{"compound": "Zr6C5", "space_group": "P3112", "method": "DFT (r2SCAN)", "atomic volume [Å³/atom]": 14}
{"compound": "Ag2B", "space_group": "P63/mmc", "method": "hybrid DFT (HSE06)", "atomic volume [Å³/atom]": 14}
{"compound": "Sc2CdIn", "space_group": "Fm-3m", "method": "BEEF-vdW", "atomic volume [Å³/atom]": 23}
{"compound": "AgF", "space_group": "I4/mmm", "experimental value": "AgF (Fm-3m): volume = 14.89 Å³/atom (diffraction)", "method": "DFT (r2SCAN)", "atomic volume [Å³/atom]": 15}
{"compound": "Cs2SiTe2S", "space_group": "C2/m", "method": "r2SCAN+rVV10", "atomic volume [Å³/atom]": 41}
{"compound": "AcNpHfO6", "space_group": "P-31c", "method": "r2SCAN+U", "atomic volume [Å³/atom]": 16}
{"compound": "K2OsO3", "space_group": "P63/m", "method": "DFT (r2SCAN)", "atomic volume [Å³/atom]": 21}
{"compound": "Nb3WO8", "space_group": "Pm-3m", "system": "+2.4% uniaxial strain along [111]", "method": "DFT (LDA)", "atomic volume [Å³/atom]": 10}
{"compound": "TlCrSnS4", "space_group": "Pm", "method": "r2SCAN+rVV10", "atomic volume [Å³/atom]": 24}
{"compound": "magnesiochromite (magnesium chromite)", "experimental value": "volume = 10.32 Å³/atom (293 K, diffraction)", "method": "DFT-PBEsol", "atomic volume [Å³/atom]": 10}
{"compound": "SrRu2Ge2", "space_group": "I4/mmm", "method": "AM05", "atomic volume [Å³/atom]": 19}
{"compound": "Cu3Au-type NbIr3", "system": "at 2 GPa", "experimental value": "NbIr3 (Pm-3m) at ambient pressure: volume = 14.72 Å³/atom (diffraction)", "method": "PET-OMAD-S (machine-learned potential)", "atomic volume [Å³/atom]": 15}
{"compound": "FeB-type LaSi", "space_group": "Pnma", "experimental value": "volume = 25.16 Å³/atom (diffraction)", "method": "PBE0", "atomic volume [Å³/atom]": 26}
{"compound": "CuVP2S6", "space_group": "P1", "method": "r2SCAN+rVV10", "atomic volume [Å³/atom]": 20}
{"compound": "Au2AlBSe4", "space_group": "I-4", "method": "DFT-PBEsol", "atomic volume [Å³/atom]": 21}
{"compound": "FrYSiS4", "space_group": "P212121", "method": "r2SCAN+rVV10", "atomic volume [Å³/atom]": 27}
{"compound": "Ta2NbAl", "space_group": "P4/mmm", "method": "DFT (r2SCAN)", "atomic volume [Å³/atom]": 17}
{"compound": "silver indium sulfide (AgInS2)", "space_group": "C2/m", "experimental value": "AgInS2 (R-3m): volume = 19.76 Å³/atom (diffraction)", "method": "WC", "atomic volume [Å³/atom]": 24}
{"compound": "BeCdHg4Zn2Te8", "space_group": "Cm", "system": "at 1 GPa", "method": "DFT (r2SCAN)", "atomic volume [Å³/atom]": 31}
{"compound": "BaMgGa2Si", "space_group": "Imm2", "method": "DFT (r2SCAN)", "atomic volume [Å³/atom]": 23}
{"compound": "Zr3Cu4Si4", "space_group": "Immm", "method": "DFT (r2SCAN)", "atomic volume [Å³/atom]": 15}
{"compound": "Cs2SnBr2Cl2I2", "space_group": "Fmmm", "method": "r2SCAN+D3(BJ)-ATM+SOC", "atomic volume [Å³/atom]": 37}
{"compound": "Li2SrBr4", "space_group": "Cmc21", "method": "DFT (r2SCAN)", "atomic volume [Å³/atom]": 26}
{"compound": "Hf2Zr2Ti", "space_group": "Cmcm", "method": "DFT (r2SCAN)", "atomic volume [Å³/atom]": 22}